First-principles data

DFT-HSE06 run on NiWO4 (P2/c), +1.5% uniaxial strain along [010] finished: maximum first-shell bond length around oxygen = 2.122 angstrom, average transverse strain = -0.460 %
DFT-r2SCAN run on Li₂Nd₂Si₃ (Cmcm, orthorhombic) finished: ε2^inter(3 eV) = 14, ε2^inter(5 eV) = 9.1
DFT-r2SCAN run on Ti4ZnAlO2 (P-6m2) finished: plasma frequency = 2.03 eV, rms Fermi velocity ⟨v_F²⟩^(1/2) = 2.45 ×10⁵ m/s, resistivity–mean free path product (ρλ) = 30.6 ×10⁻¹⁶ Ω m², minimum plasma frequency = 1.46 eV, ħω_p (max) = 2.26 eV, ρλ along the most favorable axis = 25.0 ×10⁻¹⁶ Ω m²
r2SCAN+rVV10 run on 1L MoTe₂ in contact with Nb(100) (remark: the sheet didn't stay whole) finished: work of separation without relaxation = 1.951 J/m^2, out-of-plane spacing between the 2D layer and the electrode = 2.527 angstrom, contact work function = 3.652 eV, sheet-induced vacuum level shift = 0.627 eV
HSE03 run on AgCrTiS4 (P2/m) finished: calculated largest energy gap near the Fermi level = 0.786 eV, calculated gap between the highest occupied and lowest unoccupied levels = 0.786 eV, maximum atom-resolved spin moment = 2.918 μB
DFT (LDA) run on AuCs₂CuI₆ (I4/mmm, tetragonal) (remark: doubtful: it includes the strain energy of another functional's geometry) finished: ΔHf = -1.0 eV atom⁻¹
DFT-r2SCAN run on ordered Ba₀.₇₅Ca₀.₂₅F₂ (I4/mmm, tetragonal) finished: bulk modulus B = 66 GPa
DFT-r2SCAN run on FeSi (C2/m), (201) surface finished: surface energy σ = 1.9 J/m^2
PET-OMATPES (a learned potential that was trained on r2SCAN), at its own relaxed structure and not DFT's run on B2 LaMg (Pm-3m) finished: ΔHf = -0.1 eV atom⁻¹; vs lab value: formation enthalpy -24.3 kJ/mol (298 K)
r2SCAN+U run on Ba₂Fe₂LaO₇ (I4/mmm, tetragonal) finished: current spin polarization = 100 %
DFT-r2SCAN run on C15 V₂Zr (remark: the magnetic order is undecided) finished: maximum magnetic moment on an individual atom = 1.19 μB, net magnetization = 0.00 T, Fermi-level spin polarization magnitude = 0.00 %, E(lowest non-FM order) − E(FM) = -17 meV per magnetic atom
DFT-PBEsol run on AsB₂P (P4̄m2, tetragonal) finished: cell volume per atom = 13 Å^3/atom
r2SCAN+U run on AcO₆Sr₂U (P2₁/c, monoclinic) finished: separation of the two highest valence bands in the VBM spin channel = 0.00 eV, separation of the valence-band edges of the two spin channels = 1.25 eV
DFT-r2SCAN run on AlS₈Ta₄ (F4̄3m, cubic) finished: volume-normalised absorption cross-section of a small spherical particle in water over 400–700 nm = 6.4 μm²/μm³, volume-normalised absorption cross-section of a small spherical particle in water over 700–1350 nm = 3.8 μm²/μm³
DFT-r2SCAN run on In₅Pt (P2₁/m, monoclinic) finished: product of resistivity and electron mean free path along the least favourable axis = 17.9 ×10⁻¹⁶ Ω m²
r2SCAN with HSE06 band edges run on BaMgO2 (P4/nmm), O vacancy, site 2a at 0.75 0.25 0, in the growth that favours it most (remark: further charges may be stable) finished: defect formation energy at mid-gap = -1.17 eV
DFT-r2SCAN run on B₂SiW₅ (I4/mcm, tetragonal) finished: shear elastic modulus = 164 GPa, tensile modulus = 421 GPa, Poisson's ratio σ = 0.28, crystallographic density Dx = 16 g/cm³, bulk modulus of elasticity = 323 GPa, universal anisotropic index = 0.18
DFT-r2SCAN run on Ba3SrY2Sb2O12 (R3) finished: dimensionless Fröhlich coupling strength for electrons = 2.36, stabilisation energy of the electron polaron = 130 meV, conduction-band polaron mass = 0.70 m0, ⟨ħω_LO⟩ = 53 meV
r2SCAN+rVV10 run on NiV₅ (P2/m, monoclinic), (001) plane strained biaxially by +0.5% finished: calculated VBM–CBM gap = 0.0 eV
r2SCAN+rVV10 and r2SCAN run on P (Pm, monoclinic) finished: band center of the strongest IR absorption = 268 cm^-1, intensity of the strongest IR band = 3.01 km/mol, ΣI_IR = 15.8 km/mol, highest infrared-active longitudinal optical mode frequency = 469 cm^-1
rVV10 run on B₄CrMgMn₂ (Pmmm, orthorhombic) finished: cell volume per atom = 9 Å^3/atom
r2SCAN+U run on CrMg₂O₈Ta₂ (P1̄, triclinic) finished: bulk modulus B = 128 GPa
DFT-HSE06 run on CeSSb (P4/nmm, tetragonal) finished: calculated VBM–CBM gap = 0.0 eV
DFT-r2SCAN run on Ni₅PtTi₂ (Pbam, orthorhombic) finished: shortest Ti–Ni distance = 2.48 angstrom, smallest nickel–nickel separation d_min = 2.53 angstrom, shortest Ni–Pt distance = 2.58 angstrom
DFT-PBEsol run on M'-type O₄TaY finished: ΔHf = -3.3 eV atom⁻¹; vs lab value: formation enthalpy -2067 kJ/mol (M' monoclinic, powder, 298 K, oxide melt solution calorimetry with literature oxide enthalpies)
r2SCAN+rVV10 with HSE06 band edges run on zinc-blende InP (F-43m), Ce on In's site, in the growth that favours it most finished: defect formation energy at mid-gap = 2.04 eV
r2SCAN+rVV10 run on Sr4Ni3Bi8 (P-4m2) finished: unscreened plasma energy of the conduction electrons = 4.49 eV, smallest principal value of unscreened ħω_p = 0.89 eV, lowest bulk plasmon energy = 13.23 eV, negative of the ratio of the real to the imaginary part of the permittivity at 633 nm = 0.87, percentage of solar radiation absorbed by an opaque slab = 38 %, fraction of daylight transmitted by a 10-nm-thick film = 54 %
r2SCAN+U run on LuNi₇O₁₂ (Im3̄, cubic) finished: average Bader charge of Lu = 2.27 e, average Bader charge of Ni = 1.47 e, average Bader charge of O = -1.05 e
r2SCAN+rVV10 run on C₇H₇BrO₂ (P2₁, monoclinic) finished: electron effective mass along [010] = 2.9 m0, conduction-band effective mass along a = 6.1 m0, effective electron mass along c* = 16 m0
r2SCAN+rVV10 with HSE06 band edges run on perovskite CaSnO₃(010) deposited on double perovskite Ca₃WO₆(001) finished: VBM of the film relative to the substrate = -0.129 eV, CBM of the film relative to the substrate = -0.540 eV
DFT-r2SCAN run on Co₃Ni₇ (Amm2, orthorhombic) finished: ΔHf = 0.0 eV atom⁻¹
DFT-r2SCAN run on AgAu₃Pt (C2/c, monoclinic) finished: hyperbolic window width = 0.00 eV, avg. Im ε_inter for λ from 800 to 2500 nm = 25